## Ge3SiS8 [C2]
r2SCAN+rVV10 results
remark: without LO-TO splitting
highest zone-center phonon: 561 cm-1

## WK2OCl5 [I4mm], constrained to the Rb2WOCl5 lattice
DFT (r2SCAN) results
remark: without LO-TO splitting
highest zone-center phonon: 971 cm-1

## Al2PdAg [Fm-3m]
SevenNet-l3i5 (machine-learned potential) results
remark: without LO-TO splitting
highest zone-center phonon: 280 cm-1

## GaRh2BaAs [I4mm]
SevenNet-0 (machine-learned potential) results
remark: without LO-TO splitting
highest zone-center phonon: 224 cm-1

## SnTaV2 [Cmcm], constrained to the Ti2TaSn lattice
DFT (r2SCAN) results
remark: without LO-TO splitting
highest zone-center phonon: 247 cm-1

## Bi3Ba2RbO9 [P-3m1]
DFT (r2SCAN) results
remark: has imaginary modes; without LO-TO splitting
highest zone-center phonon: 487 cm-1

## GaInP2 [R3m]
DFT (PBEsol) results
remark: without LO-TO splitting
highest zone-center phonon: 365 cm-1
expt.: GaInP2 (alloy, F-43m): highest zone-centre phonon 372 cm⁻¹ (infrared transmission)

## Ru2CoAl4 [R-3m], +1% uniaxial strain along [11-20]
DFT (PBEsol) results
remark: without LO-TO splitting
highest zone-center phonon: 354 cm-1

## Ga2Mg2SeS4 [P-3m1]
r2SCAN+rVV10 results
remark: without LO-TO splitting
highest zone-center phonon: 463 cm-1

## IrCaB [C2/m]
DFT (PBEsol) results
remark: without LO-TO splitting
highest zone-center phonon: 874 cm-1

## Hg3S2Se [Immm], constrained to the Cd3S2Se lattice
MACE-MPA-0 (machine-learned potential) results
remark: without LO-TO splitting
highest zone-center phonon: 213 cm-1

## Al3BN4 [P-43m]
DFT (r2SCAN) results
remark: without LO-TO splitting
highest zone-center phonon: 786 cm-1